Computed values

Compound  Symmetry  System  Method  Remark  Result  experiment
Ti2SbP  #194  -  r²SCAN  -  mean net atomic charge of Ti from Bader analysis 1.40 e; mean net atomic charge of Sb from Bader analysis -1.06 e; mean net atomic charge of P from Bader analysis -1.75 e  -
BaSrGe4P4  #10  -  LDA  doubtful: it includes the strain energy of another functional's geometry  energy of mixing ΔE_mix (reference states: SrGe2P2 and BaGe2P2, both in space group R-3m) 2.784 meV per atom  -
Y3Pd3In2Sn  Amm2  -  r²SCAN  -  density of states at the Fermi energy 0.52 per eV per atom  -
wolframite-type ScNbO4  #13  -  HSE06  -  mean atomic volume 11.6 Å^3/atom  -
La2CoIr3As4  #115  -  r²SCAN  -  mean net atomic charge of La from Bader analysis 1.60 e; mean net atomic charge of Co from Bader analysis 0.16 e; mean net atomic charge of Ir from Bader analysis -0.82 e; mean net atomic charge of As from Bader analysis -0.22 e  -
Cs3Y2I9  #194  -  r2SCAN+rVV10  -  mean atomic volume 45.5 Å^3/atom  volume 46.51 Å³/atom (diffraction)
BaGeTeO6  #188  -  HSE06  -  high-frequency dielectric constant 3.15; n 1.77; birefringence 0.107; electronic zero-frequency reflectivity R(0) 0.078; electronic polarisability 13.1 Å³ per formula unit  -
Ti2TaSn  #63  -  PBEsol  without LO-TO splitting  highest optical phonon frequency at Γ 289 cm⁻¹  -
crystalline Ni3V/a-HfO2  -  -  r²SCAN  a learned potential made the glass; this method failed its lab check  effective work function 4.390 eV  -
Sr6La3Cu3Ti3O20  Cm  -  r²SCAN  -  electron effective mass along b 1.9 m_e; electron m* (∥ c) 18 m_e; electron effective mass m* parallel to the reciprocal axis a* 46 m_e  -
baddeleyite (ZrO2)  -  complex formed by gallium substituting for zirconium and aluminum substituting for zirconium (Ga_Zr–Al_Zr)  r²SCAN  -  metastable (0/-1) acceptor level above the valence band 1.16 eV; metastable (-1/-2) double acceptor level above the valence band 0.54 eV  -
Cu2AuSbS4  #121  -  r²SCAN  -  formation energy from the elements -0.18 eV per atom  -
Y3Ni7Al2  #166  -  r²SCAN  -  mean atomic volume 14.9 Å^3/atom  -
ZnIn  #194  -  r²SCAN  -  PDOS(E_F) of zinc 3d orbitals per eV per atom of Zn 0.009; PDOS(E_F) of indium 5s orbitals per eV per atom of In 0.092; PDOS(E_F) of indium 5p orbitals per eV per atom of In 0.38  -
HfTa2Mo  #123  -  r²SCAN  -  density of states at the Fermi level with spin-orbit coupling 1.17 per eV per atom  -
Hf2Sn3S2Se8  #156  (0001) plane strained biaxially by +4.5%  HSE06+D3  -  theoretical E_g^dir 1.515 eV; strain energy 41.53 meV per atom; average in-plane stress (tensile positive) 5.349 GPa  -
SrAlSi (10-10) surface  #187  top layer half a plane of Sr, then Al  r²SCAN  -  electron work function 2.87 eV  -
ScHf2Rh4Zn  #166  -  PBEsol  -  average DOS within approximately ±0.2 eV of the Fermi level 0.595 states/eV per atom  -
CaCoIrGe2  #119  -  r²SCAN  -  abs(C_Q) for Co 32.1 MHz; position of the highest-frequency peak in the cobalt NQR spectrum 6.87 MHz; germanium electric field gradient (V_zz) 5.71 ×10²¹ V/m²; Ge quadrupolar asymmetry parameter η_Q 0.59; abs(C_Q) for Ge 27.0 MHz; position of the highest-frequency peak in the germanium NQR spectrum 4.38 MHz  -
K2NaBiCl6  #14  -  r2SCAN+rVV10  -  hull distance 18 meV per atom; cohesive energy (E_coh) 3.22 eV per atom; density 3.09 g/cm^3; formation energy with SOC -1.835 eV per atom  -
Pnnm FeAs2(010) on I4/m CsAgO(101), fit 3  -  -  r2SCAN+rVV10 with HSE06 band edges  -  VBO (FeAs2 − CsAgO) 0.00437 eV; CBO (FeAs2 − CsAgO) -1.41 eV  -
Rb2TaBr6  #225  -  r2SCAN+rVV10  -  formation energy from the elements -1.51 eV per atom  -
La2PdPtSb2  #156  121Sb Mössbauer spectrum  r2SCAN+rVV10  -  ⟨δ⟩ relative to InSb 1.94 mm/s  -
YCo2B2  #139  -  r²SCAN  -  shear modulus of elasticity 114 GPa; modulus of elasticity 275 GPa  -
MgCdZnSe3  #156  -  r²SCAN  -  formation energy from the elements -1.00 eV per atom  -
PdIn2F5  #123  +2% biaxial strain in (001), no Poisson relaxation  PBEsol+DMFT  -  highest long-lived on-site d-electron moment in the paramagnetic (PM) phase 1.658 Bohr magnetons; largest instantaneous d-shell magnetic moment 1.739 Bohr magnetons  -
HgIn4P4S  R3m  S vacancy, in the growth that favours it most  r2SCAN+rVV10 with HSE06 band edges  -  E_form (E_F at midgap) 1.03 eV  -
Ag4Al3  #1  neutral silver vacancy (V_Ag) (site 3 of 4), simulation box of 28 atoms  r²SCAN  -  average DOS within approximately ±0.4 eV of the Fermi level 0.289 states/eV per atom  -
kröhnkite-type Na2Mn(SO4)2·2H2O  -  -  r2SCAN+U  -  square root of the per-axis mean-square displacement (MSD) of Na at 0 K 0.078 Å; square root of the per-axis mean-square displacement (MSD) of Mn at 0 K 0.049 Å; square root of the per-axis mean-square displacement (MSD) of H at 0 K 0.133 Å; square root of the per-axis mean-square displacement (MSD) of S at 0 K 0.045 Å; square root of the per-axis mean-square displacement (MSD) of O at 0 K 0.066 Å  -
Bi2Sn3Te6  #160  -  r2SCAN+rVV10  -  density of states at the Fermi energy 0.10 per eV per atom  -
NpBr4  #12  -  r2SCAN+rVV10  -  magnetic moment per atom 0.60 μB/atom  -
Bi2InS4 (100) surface  #55  top layer S, then S and Bi  r²SCAN  -  isotropic surface stress f (tensile positive) 0.2 N/m  -